Computed values

Within PET-OMat-S (machine-learned potential), InAgTi [No. 194] is found to have an atomic volume of 19.1 Å³ per atom.

Within r2SCAN, Ca2Zn5Al3 [Ibam] is found to have an atomic volume of 19.1 Å³ per atom.

Au₄S [No. 2] was studied in r²SCAN+rVV10, where its atomic volume equals 19.3 Å³ per atom.

Li2CaZrAs4 [P4mm] was studied in PBEsol, where its atomic volume equals 18.6 Å³ per atom.

Within r²SCAN+rVV10, Sn4As2Se [R3m] is found to have an atomic volume of 25.9 Å³ per atom.

Within PET-OMat-S (machine-learned potential), Ga₄B₂P₅Sb [No. 156] is found to have an atomic volume of 18.7 Å³ per atom.

Measurements on BaGa2B2O7 (Cmcm) find a volume of 12.36 Å³/atom (diffraction). Within SevenNet-l3i5 (machine-learned potential), BaGa2B2O7 [Cmcm] is found to have an atomic volume of 12.9 Å³ per atom.

BiLaNa₂TeS₃ [No. 6] (uniaxial [001] strain of +1%) was studied in PBEsol, where its atomic volume equals 26.3 Å³ per atom.

Sc₃Te₂ [No. 62] was studied in r2SCAN, where its atomic volume equals 23.9 Å³ per atom.

Ga₂Ni₃Mn [No. 164] (biaxially strained by -1.5% in the (0001) plane) was studied in r²SCAN+rVV10, where its atomic volume equals 11.6 Å³ per atom.

SnBa₃Sb₂O₉ [No. 164] was studied in r2SCAN, where its atomic volume equals 14.9 Å³ per atom.

HgCdMgTe₃ [No. 156] was studied in PBEsol, where its atomic volume equals 34.1 Å³ per atom.

Within HSE06+D3(BJ), TlOCl [Pmmn] is found to have an atomic volume of 20.3 Å³ per atom.

Ba2Ge2Se5 [Pnma] was studied in r²SCAN+rVV10, where its atomic volume equals 29.4 Å³ per atom.

Zn₄Fe₃ [No. 176] was studied in r2SCAN, where its atomic volume equals 12.8 Å³ per atom.

Within r²SCAN+rVV10, Ba₄AsCl₅ [No. 71] is found to have an atomic volume of 35.8 Å³ per atom.

Nb₃O₇F [No. 62] was studied in r2SCAN, where its atomic volume equals 14.1 Å³ per atom.

Within r2SCAN, Sn₄Rh₄Ba₃ [No. 217] is found to have an atomic volume of 25.6 Å³ per atom.

Experimentally, CuCaGe2O6 (P21/c) has a volume of 11.77 Å³/atom (328 K, diffraction). CuCaGe₂O₆ [No. 15] was studied in r²SCAN+U, where its atomic volume equals 13.2 Å³ per atom.

In experiments on PdLi2O2 (Immm), the volume is 10.41 Å³/atom (diffraction). PdLi₂O₂ [No. 71] was studied in r2SCAN, where its atomic volume equals 10.3 Å³ per atom.

Within r2SCAN, Pu2Pt3Si5 [Ibam] is found to have an atomic volume of 17.3 Å³ per atom.

Within PET-OMat-S (machine-learned potential), AuRu₃Y₂ [No. 166] is found to have an atomic volume of 18.5 Å³ per atom.

Within PBEsol, ZnRhCa₂O₆ [No. 12] is found to have an atomic volume of 11.4 Å³ per atom.

Au₃YP₂ [No. 15] was studied in r²SCAN+rVV10, where its atomic volume equals 20.6 Å³ per atom.